Computed values

Sr2YNi2AlO7 (Ima2, #46) by r2SCAN+U -> quadrupole coupling size (Al) 9.82 MHz, highest NQR line (Al) 2.90 MHz
La6CoPtAu2 intermetallic (P21/c, #14) by r2SCAN -> states at the Fermi level 1.05 per eV per atom
NaZnHP2O7 (P-1, #2) by r2SCAN -> field gradient Vzz (Na) 1.01 ×10²¹ V/m², field gradient's asymmetry (Na) 0.53, quadrupole coupling size (Na) 2.53 MHz, highest NQR line (Na) 1.33 MHz, field gradient Vzz (Zn) 2.17 ×10²¹ V/m², field gradient's asymmetry (Zn) 0.56
yttrium niobium silicide (YNbSi) (P4/nmm, #129) by r2SCAN -> interband ε2 (3 eV) 17, interband ε2 (5 eV) 7.6
Sr2MnTeO6 (I4/m) by r2SCAN+U -> electron mass (in the ab plane) 0.46 m_e, electron mass (along c) 0.39 m_e
molybdenum telluride (MoTe2) (C2/m, #12) by HSE06 -> computed band gap 0.00 eV; vs lab value: MoTe2 (2H, P63/mmc): band gap 0.88 eV (300 K, infrared measurement at ambient conditions)
Sc3NiIr2Al3 intermetallic (P-62m, #189) by r2SCAN -> mean Bader charge (Sc) 1.60 e, mean Bader charge (Ni) -3.16 e, mean Bader charge (Ir) -2.96 e, mean Bader charge (Al) 1.43 e
BaLaAgTe3 (Cmcm) by r2SCAN+rVV10 (remark: without LO-TO splitting) -> highest zone-center phonon 144 cm⁻¹
fcc Rh(110)/tetragonal Ga2AsP(100) [zincblende (110)] stack by r2SCAN+rVV10 -> shortest distance across 2.30 Å, interface dipole -0.0692 eV
scandium zirconium tantalum carbide (Sc2Zr2Ta7C9) (R-3m, #166) by r2SCAN -> volume 12.6 Å³ per atom
tetragonal NbP(001)/rock-salt ErAs(100) stack by r2SCAN+rVV10 -> shortest distance across 2.58 Å, contact potential 0.379 eV
YP5O14 (C2/c), at 300 K by r2SCAN -> lattice thermal conductivity within one 100 nm grain (a) 1.4 W/(m K), lattice thermal conductivity within one 100 nm grain (b) 1.4 W/(m K), lattice thermal conductivity within one 100 nm grain (c) 1.2 W/(m K)
LaSiSb (Cmcm), (130) surface by r2SCAN -> work function 3.62 eV
Rb2Tm2NpS6 (C2/m) by r2SCAN+rVV10 -> electrons per atom (filled shells, S 3p) 4.8, band centre from the valence band top (filled shells, S 3p) -1.88 eV
VTc (Pm-3m) by r2SCAN -> reflectance (450 nm) 59 %, reflectance (550 nm) 60 %, reflectance (633 nm) 56 %, reflectance (650 nm) 55 %
strontium palladium platinum germanide (SrPdPtGe2) (P4/nmm, #129) by r2SCAN -> unscreened plasma energy of free electrons 4.67 eV, least unscreened plasma energy over polarisations 2.98 eV, lowest plasmon 13.10 eV, plasmonic quality −ε1/ε2 at 633 nm 1.0, sunlight absorbed by an opaque piece 34 %, daylight through a 10 nm film 40 %
Mg2CdO3 (P-3m1) by r2SCAN -> vibrational free energy (50 K) 61 meV/atom, vibrational free energy (100 K) 60 meV/atom, vibrational free energy (200 K) 53 meV/atom, vibrational free energy (298 K) 37 meV/atom, vibrational free energy (600 K) -47 meV/atom, vibrational free energy (1000 K) -215 meV/atom
calcium hafnium sulfide (Ca6HfS8) (Fm-3m, #225), p-type transport by r2SCAN+SOC -> Seebeck coefficient at 900 K (doping 1e+18 per cm³) 740 μV/K, Seebeck coefficient at 900 K (doping 1e+19 per cm³) 542 μV/K, Seebeck coefficient at 900 K (doping 1e+20 per cm³) 346 μV/K, Seebeck coefficient at 900 K (doping 1e+21 per cm³) 163 μV/K
YZr2Cu6 intermetallic (P6/mmm, #191) by r2SCAN -> resistivity times mean free path along worst axis 13.0 ×10⁻¹⁶ Ω m²
zirconium iridium arsenide (ZrIrAs) (Imm2, #44) by r2SCAN -> colour CIELAB (L*) 74, colour CIELAB (a*) 4, colour CIELAB (b*) -3, colour CIELAB (C*) 5
Ca2LaCu6 intermetallic (P6/mmm, #191) by r2SCAN -> absorption of a small sphere in water (400 to 700 nm) 26 μm²/μm³, absorption of a small sphere in water (700 to 1350 nm) 5.6 μm²/μm³
strontium bismuth iodide (Sr4BiI5) (C2/m, #12), Fe substituting for Sr (Fe_Sr), 4i site, fractional coordinates 0.5, 0, 0.76, growth regime where this defect forms most readily by r2SCAN+rVV10 with HSE06 band edges -> formation energy with Fermi level at valence band top (charge 0) 2.30 eV, formation energy with Fermi level at valence band top (charge -1) 3.61 eV, formation energy with Fermi level at valence band top (charge -2) 6.03 eV
silver aluminum gallium oxide (Ag3AlGa2O6) (C2/m, #12), -1% strain applied along the [001] axis by r2SCAN -> volume 11.6 Å³ per atom
C10H12N2O2 (P-1) by r2SCAN+rVV10 -> shear modulus 6.2 GPa, Young's modulus 16.3 GPa, Poisson ratio 0.30, density 1.44 g/cm³, hydrostatic bulk modulus 13.0 GPa, universal anisotropy index 8.1
Ag2HgSiS4 (I-42m, #121) by r2SCAN -> volume 22.4 Å³ per atom
platinum palladium sulfide (Pt5PdS12) (C2/m, #12), +0.8% strain applied along the [100] axis by r2SCAN+D3(BJ) -> volume 19.1 Å³ per atom
thallium gold oxide (TlAu3O6) (C2/m, #12), atomically thin sheet, 1 ML by HSE06+D3 -> surface ionization energy 7.51 eV
BaMg5Si3 (Cmcm) by HSE06+SOC -> undoped conductivity over relaxation time (300 K) 0.66 ×10¹⁸ per Ω m s, undoped conductivity over relaxation time (600 K) 3.5 ×10¹⁸ per Ω m s, undoped conductivity over relaxation time (900 K) 8.1 ×10¹⁸ per Ω m s
titanium gallium aluminum germanide (Ti2GaAl4Ge) (C2/m, #12) by r2SCAN -> bulk modulus 117 GPa
titanium bromide (Ti7Br16) (P21/c, #14) by r2SCAN+U+rVV10 shifted to the HSE06 gap -> computed onset above band gap 0.16 eV, onset of direct absorption at 10 per μm 1.44 eV, direct absorption at 589 nm 3.0 per μm, efficiency of an ideal solar cell 0.5 μm thick by direct absorption 23.2 %
Gd2S3-type yttrium oxide (Pnma), Mn at the Y position, 4c position, (x, y, z) = (0.26, 0.25, 0.95), growth chemical potentials minimizing the defect's E_form by r2SCAN with HSE06 band edges (remark: further charges may be stable) -> formation energy with Fermi level at valence band top (charge +1) -0.29 eV, formation energy with Fermi level at valence band top (charge -1) 3.91 eV
TaMoAu2 intermetallic (Cmmm, #65) by HSE06 (remark: doubtful: it includes the strain energy of another functional's geometry) -> formation energy 0.16 eV per atom